DFT results

1. ordered Ba₀.₅Sr₀.₅Au₂ (space group P6/mmm): GGA-PBEsol density of electronic states g(E) within roughly 0.2 eV on either side of the Fermi level 0.332 states/eV per atom, Hill shear modulus 20.28 GPa, Young's modulus (Voigt–Reuss–Hill average) 54.50 GPa, elastic modulus C11 114.2 GPa, elastic modulus C12 83.03 GPa, elastic modulus C13 34.18 GPa
2. orthorhombic perovskite GaYO₃, electrons in the conduction band: HSE06 with spin–orbit coupling max. power factor/τ (T = 300 K) 2.8 ×10¹⁰ W/(m K² s), max. power factor/τ (T = 600 K) 7.7 ×10¹⁰ W/(m K² s), max. power factor/τ (T = 900 K) 14 ×10¹⁰ W/(m K² s)
3. NaB₁₃C₂ (space group Imma): r²SCAN sodium electric field gradient (V_zz) -0.77 ×10²¹ V/m², EFG asymmetry parameter η at the Na site 0.44, modulus of the sodium nuclear quadrupole coupling e²Qq/h 1.95 MHz, highest zero-field quadrupole resonance frequency of the Na nuclei 1.01 MHz, carbon electric field gradient (V_zz) -1.68 ×10²¹ V/m², EFG asymmetry parameter η at the C site 0.24
4. barium iron arsenide (space group I4/mmm): r²SCAN formation energy -0.7 eV atom⁻¹
5. CdGaSbTe (space group R3m): r²SCAN+rVV10 K_0 48 GPa
6. Ta₆Mn₃O₁₁ (space group P3̄m1), double counting: following, bands: pbesol, kelvin: 600, wavelength: 633: PBEsol+DMFT at 600 K with no U on the anions E_g (paramagnetic, DMFT optics) 0.6 eV, DMFT-calculated reflectivity R at λ = 633 nm 31 %, optical absorption coefficient α at λ = 633 nm (DMFT) 6.7 per μm, photon energy at which an insulator's DMFT absorption coefficient reaches 5 μm⁻¹ 1.8 eV, solar-weighted absorptance of the 200-nm-thick insulator film from dynamical mean-field theory 60 %
7. Sn₅MnCo₄Cu₁₀S₂₀ (space group I4̄): r²SCAN average QTAIM atomic volume of Cu 13.8 Å^3, average QTAIM atomic volume of Co 12.9 Å^3, average QTAIM atomic volume of Mn 13.7 Å^3, average QTAIM atomic volume of Sn 18.6 Å^3, average QTAIM atomic volume of S 24.4 Å^3
8. rhombohedral nickel subselenide: r²SCAN electron-phonon coupling strength 0.15, percentage of the electron-phonon coupling constant λ from the three lowest branches 26 %, critical temperature for superconductivity 0.00 K, anisotropic superconducting transition temperature 0.00 K, electronic specific heat coefficient γ including electron-phonon enhancement 6.0 mJ/(K² mol of formula units), total density of states at E_F (spin up + spin down) 0.44 per eV per atom
9. ordered Ge₀.₅Si₀.₅As (space group P3m1): r²SCAN+rVV10 ρ 4.43 g/cm^3, energy above the convex hull of competing phases 35 meV atom⁻¹, E_coh 3.80 eV atom⁻¹
10. MnSb₂F₈ (space group C2/m): r²SCAN+U+rVV10 calculated electronic band gap of a single layer 4.42 eV, calculated smallest direct gap of the isolated layer 4.44 eV, calculated monolayer bandgap with SOC 4.36 eV
11. VMo2Si (space group Ama2): r²SCAN vanadium electric field gradient (V_zz) -0.80 ×10²¹ V/m², EFG asymmetry parameter η at the V site 0.61, modulus of the vanadium nuclear quadrupole coupling e²Qq/h 1.00 MHz, highest zero-field quadrupole resonance frequency of the V nuclei 0.206 MHz, silicon electric field gradient (V_zz) 0.56 ×10²¹ V/m², EFG asymmetry parameter η at the Si site 0.45
12. Li2SiO3 (space group Cc): r²SCAN min. optical phonon freq. at Γ (imag. as negative) 192.9 cm-1, mean clamped-ion dielectric constant 2.575, long-wavelength index of refraction (isotropic average) 1.605 [experiment: Li2SiO3 (amorphous): refractive index = 1.559 (at 589 nm, glass)]
13. Sn₂AgCuSc₂ (space group P3m1): HSE calculated E_g^SOC 0.00 eV
14. C₈H₈CaO₈ (space group P1̄), p-type carriers: HSE06 with spin–orbit coupling (remark: The holes are so heavy that they may hop rather than move in bands, which the calculation assumes) max. power factor/τ (T = 300 K) 0.32 ×10¹⁰ W/(m K² s), max. power factor/τ (T = 600 K) 0.22 ×10¹⁰ W/(m K² s), max. power factor/τ (T = 900 K) 0.20 ×10¹⁰ W/(m K² s)
15. NaC (space group P-62m): HSE06+BSE E_B of the lowest-lying direct exciton 1.417 eV, refractive index at 589 nm including excitonic effects 1.844
16. rhombohedral Ba₂NF(0001) grown on rhombohedral Sb₂TeSe₂(0001): r²SCAN+rVV10 with HSE06 band edges conduction band offset of Ba₂NF with respect to Sb₂TeSe₂ 1.70 eV
17. Au₂Y₆N (space group P2₁/c): r²SCAN calculated E_g^SOC 0.00 eV
18. Ni₄Co₁₅Fe (space group P4/mmm): MEAM (force field) mean atomic volume 11 A^3/atom
19. ordered Zn₀.₅Cd₀.₅Se (space group P4/mmm): r²SCAN (remark: without LO-TO splitting) ω_max(Γ) 179 cm-1
20. Zn₂Ag₂Pb₃P₄ (space group P3̄m1): PET-OMat-S (machine-learned potential) Hill shear modulus 20.37 GPa, Young's modulus (Voigt–Reuss–Hill average) 54.79 GPa, elastic modulus C11 95.26 GPa, elastic modulus C12 48.28 GPa, elastic modulus C13 45.78 GPa, elastic modulus C33 67.83 GPa
21. Al₅C₃N (space group P6₃mc), interstitial Al diffusion, ion charge: 3, path: the easiest: HSE06 on a learned potential's paths migration barrier 0.77 eV
22. IrLiCs₂Cl₆ (space group P3̄m1): r²SCAN+rVV10 average electron effective mass 2.00 m0
23. film of CoSi₂ on BeTe(001): r²SCAN interfacial energy 1.61 J/m2
24. lanthanum tungsten nitride (space group C2/c): r²SCAN average electron effective mass 2.40 m0
25. Zn₂Cd₃SSe₄ (space group Cm), Znᵢ× defect, 30-atom supercell, referenced to the pure elements: AM05 (remark: doubtful: it includes the strain energy of another functional's geometry) energy of formation 2.0 eV
26. SnAl₂CdO₆ (space group P3̄m1), +2% (0001) biaxial strain: r²SCAN+D3(BJ) mean atomic volume 11 A^3/atom
27. AlAgLa₆ (space group I4/mmm): r²SCAN unscreened plasma energy of the conduction electrons 2.95 eV, minimum unscreened ħω_p over polarizations 2.74 eV, lowest plasmon frequency 10.96 eV, Q_LSP (−ε′/ε″) at 633 nm 0.53, solar absorptance of an opaque sample 31 %, light transmittance τ_v of a 10 nm layer 19 %
28. Ni₂HfSc₃ (space group Pmc2₁): r²SCAN occupation n_3d per Sc atom 1.9, scandium 3d band centre (filled states only, Fermi level at zero) -1.53 eV, occupation n_5d per Hf atom 3.1, hafnium 5d band centre (filled states only, Fermi level at zero) -1.83 eV, occupation n_3d per Ni atom 8.8, nickel 3d band centre (filled states only, Fermi level at zero) -2.22 eV
29. PtHf₂S₆ (space group R3̄), in the Hf₂PtSe₆ lattice: HSE06+D3(BJ) calculated bandgap energy 2.2 eV
30. PtCuGa4 (space group P4/mmm): r²SCAN volume-normalised absorption cross-section of a small spherical particle in water over 400–700 nm 16 μm²/μm³, volume-normalised absorption cross-section of a small spherical particle in water over 700–1350 nm 2.5 μm²/μm³
31. Sc2S3-type diytterbium triselenide: r²SCAN+rVV10 mean atomic volume 27 A^3/atom [experiment: volume = 27.07 Å³/atom (298 K, diffraction)]
32. RuLa₃I₃ (space group P2₁/m), electrons in the conduction band: HSE06 with spin–orbit coupling thermoelectric power (TEP) at room temperature with doping of 1e+18 per cubic centimetre 21 μV K⁻¹, thermoelectric power (TEP) at room temperature with doping of 1e+19 per cubic centimetre -176 μV K⁻¹, thermoelectric power (TEP) at room temperature with doping of 1e+20 per cubic centimetre -192 μV K⁻¹, thermoelectric power (TEP) at room temperature with doping of 1e+21 per cubic centimetre -40 μV K⁻¹